We ran r²SCAN+U on NiPdNpO6 in P-31c and found that its effective density of valence states at 300 K is 7.2e+20 per cm³, its distance to the next valence band of its spin is 0.00 eV and its distance to the valence top of the other spin is 0.44 eV.
When Bi2 Sb1 Te3 in P-3m1 is calculated with r²SCAN+rVV10, the plasmonic quality −ε1/ε2 at 633 nm is 0.00, the sunlight absorbed by an opaque piece is 34 %, the daylight through a 10 nm film is 7 %, the width of hyperbolic range is 0.00 eV and the mean interband ε2 from 800 to 2500 nm is 31.
We ran DFT (r2SCAN) on the Sr–Ta complex (Sr_Hf–Ta_Hf) in HfO₂ (hafnium dioxide) in Pca2₁ (remark: some electrons of Sr_Hf–Ta_Hf(-4) may be the host's own) and found that its binding energy (positive if they attract) (Sr_Hf(-2) + Ta_Hf(-2) → Sr_Hf–Ta_Hf(-4)) is -0.07 eV.
When Ga2 Rh3 Sr1 in P6/mmm is calculated with DFT (r2SCAN), the states at the Fermi level is 0.44 per eV per atom.
When the (110) face of Mo2 Si1 in I4/mcm (terminated by 2 Mo over Mo) is calculated with DFT (r2SCAN), the work function is 4.3 eV.
When In3 Y2 Zn1 in Fmmm is calculated with DFT (r2SCAN), the field gradient Vzz (Zn) is 4.00 ×10²¹ V/m², the field gradient's asymmetry (Zn) is 0.00, the quadrupole coupling size (Zn) is 11.8 MHz and the highest NQR line (Zn) is 3.54 MHz.
We ran DFT (r2SCAN) on Mn4FeCo3 in Immm and found that its calculated band gap is 0.0 eV.
When Au2 La1 Sn2 Sr1 in C2/m is calculated with SevenNet-l3i5 (machine-learned potential), the highest zone-centre vibration of the computed cell is 140.7 cm⁻¹.
When In₂Te₅ (diindium pentatelluride) in I4/m is calculated with r²SCAN and r²SCAN+rVV10, the static permittivity is 21.
We ran r²SCAN with HSE06 band edges on a Ru-on-Si substitution (Ru_Si) in sinoite (disilicon dinitride oxide) and found that its emission width at 300 K (hole capture at charge -1) is 0.74 eV.
We ran r²SCAN+DMFT at 600 K with a fixed double counting on Au2 Ti1 in I4/mmm (double counting: fixed, kelvin: 600) and found that its magnetic ions' share of the states at the poorer edge of the gap by DMFT, taken as 0 if there is no gap or a wide band sets it is 0.00 %.
We ran hybrid DFT (HSE06) on Pd2CuAs in Fm-3m and found that its calculated band gap is 0.0 eV.
We ran r²SCAN with spin–orbit coupling on CH₈AsN₃O₄ in P2₁/c and found that its r2SCAN gap with the coupling is 4.63 eV.
We ran hybrid DFT (HSE06) on Np4 O11 Sc4 in Pm and found that its calculated least direct gap is 1.21 eV.
We ran r²SCAN+rVV10 on C₂H₆KNO₄S₂ in P2₁/c and found that its volume is 11 Å³ per atom. Experimentally, it has a volume of 11.51 Å³/atom (diffraction).
When a Ba-on-Ca substitution (Ba_Ca) in ilmenite-type calcium tin oxide (1 in 6) is calculated with DFT (PBEsol), the calculated widest gap near the Fermi level is 2.795 eV and the calculated gap between filled and empty levels is 2.795 eV. Measurements on undoped CaSnO3 (R-3) find a band gap of 4.4 eV (powder, optical absorption).
When La3FeBi in R3m (-2% biaxial strain in the (0001) plane) is calculated with MACE-MPA-0 (machine-learned potential), the volume is 29 Å³ per atom.
We ran r²SCAN+rVV10 on Cs1 I11 Nb6 in P6₃22 and found that its electron density of states mass is 11 m_e, its effective density of conduction states at 300 K is 8.5e+20 per cm³, its distance to the next conduction band of its spin is 0.17 eV, its hole mass is 18 m_e, its hole density of states mass is 9.4 m_e and its effective density of valence states at 300 K is 7.2e+20 per cm³.
When Ir1 Zn5 in Cmmm is calculated with DFT (r2SCAN), the interband ε2 (3 eV) is 13 and the interband ε2 (5 eV) is 8.9.
When Cd1 Mg1 Se1 Te1 in Cc is calculated with r²SCAN and r²SCAN+rVV10, the electronic permittivity is 5.65, the ionic permittivity is 2.82, the refractive index is 2.38, the birefringence is 0.008, the reflectance below the gap is 0.166 and the electronic polarisability is 17.6 Å³ per formula unit.
We ran DFT (PBEsol) on N1 Nb1 O1 in I4₁md (remark: without LO-TO splitting) and found that its top optical phonon is 767 cm⁻¹.
We ran mBJ on pyrite-type platinum diarsenide (on the r2SCAN structure) and found that its calculated least direct gap is 1.08 eV.
We ran r²SCAN shifted to the HSE06 gap on Ca1 La2 O6 Ru1 in P2₁/c and found that its calculated onset above band gap is 0.04 eV, its onset of direct absorption at 10 per μm is 2.05 eV, its direct absorption at 589 nm is 21 per μm and its efficiency of an ideal solar cell 0.5 μm thick by direct absorption is 10.7 %.
When Al1 Ge3 Ni4 in Cm is calculated with DFT (r2SCAN), the electrons per atom (filled shells, Ge 4p) is 2.9 and the band centre from the Fermi level (filled shells, Ge 4p) is -4.25 eV.